First-principles data

Crystal, Symmetry, Case, lab value, Functional, Result
ordered Hg0.5Zn0.5S, R3m, -, -, PET-OMAD-S (machine-learned potential), minimum optical phonon frequency ω_min at the Γ point (imaginary modes negative) 39.95 cm-1; linear CTE α_avg (300 K) 5.497 10⁻⁶/K; overall Grueneisen parameter (T = 300 K) 0.619; C_p at room temperature 46.28 J/(mol K); entropy S at T = 298.15 K 73.12 J/(mol K)
AlAs2B, R3m, -, -, PET-OMAD-S (machine-learned potential), minimum optical phonon frequency ω_min at the Γ point (imaginary modes negative) 82.13 cm-1; linear CTE α_avg (300 K) 4.909 10⁻⁶/K; CTE perpendicular to c at room temperature 9.231 10⁻⁶/K; α_c at room temperature -3.736 10⁻⁶/K; overall Grueneisen parameter (T = 300 K) 0.660; C_p at room temperature 82.28 J/(mol K)
delafossite CuO2Sc, R-3m, -, -, DFT (PBEsol), minimum optical phonon frequency ω_min at the Γ point (imaginary modes negative) 133.8 cm-1; linear CTE α_avg (300 K) 2.913 10⁻⁶/K; CTE perpendicular to c at room temperature 5.606 10⁻⁶/K; α_c at room temperature -2.471 10⁻⁶/K; overall Grueneisen parameter (T = 300 K) 0.478; C_p at room temperature 78.60 J/(mol K)
ScCu2Si2, I4/mmm, -, -, PET-OMAD-S (machine-learned potential), minimum optical phonon frequency ω_min at the Γ point (imaginary modes negative) 128.9 cm-1; linear CTE α_avg (300 K) 11.80 10⁻⁶/K; overall Grueneisen parameter (T = 300 K) 1.671; C_p at room temperature 112.75 J/(mol K); entropy S at T = 298.15 K 134.85 J/(mol K)
Al2IrLi, Fm-3m, -, -, DFT (PBEsol), minimum optical phonon frequency ω_min at the Γ point (imaginary modes negative) 210.8 cm-1; linear CTE α_avg (300 K) 10.18 10⁻⁶/K; overall Grueneisen parameter (T = 300 K) 1.667; C_p at room temperature 87.88 J/(mol K); entropy S at T = 298.15 K 98.72 J/(mol K)
α-cristobalite SiO2, P41212, at 3 GPa, "SiO2 (cristobalite (low-temperature form), P41212) at ambient pressure: heat capacity 10.56 cal/(mol K) (298 K); SiO2 (quartz, P3121): Grüneisen parameter 0.653 (from expansion, bulk sound velocity and Cp at atmospheric pressure); SiO2 (α-cristobalite, P41212) at ambient pressure: linear thermal expansion coefficient 12.5 10⁻⁶/K (293 to 373 K), standard entropy 43.4 J/(mol K) (298 K)", PET-OMAD-S (machine-learned potential), minimum optical phonon frequency ω_min at the Γ point (imaginary modes negative) 70.25 cm-1; linear CTE α_avg (300 K) 19.05 10⁻⁶/K; overall Grueneisen parameter (T = 300 K) 0.771; C_p at room temperature 45.36 J/(mol K); entropy S at T = 298.15 K 43.14 J/(mol K)
A15 CoV3, -, -, -, DFT (PBEsol), minimum optical phonon frequency ω_min at the Γ point (imaginary modes negative) 168.9 cm-1; linear CTE α_avg (300 K) 6.917 10⁻⁶/K; overall Grueneisen parameter (T = 300 K) 1.511; C_p at room temperature 93.48 J/(mol K); entropy S at T = 298.15 K 101.48 J/(mol K)
LaAgSb2, P4/nmm, -, "linear thermal expansion coefficient 15 10⁻⁶/K (single crystal, 300 K, capacitive dilatometry of Bud'ko et al.)", DFT (PBEsol), minimum optical phonon frequency ω_min at the Γ point (imaginary modes negative) 54.46 cm-1; linear CTE α_avg (300 K) 13.66 10⁻⁶/K; overall Grueneisen parameter (T = 300 K) 1.766; C_p at room temperature 100.40 J/(mol K); entropy S at T = 298.15 K 176.52 J/(mol K)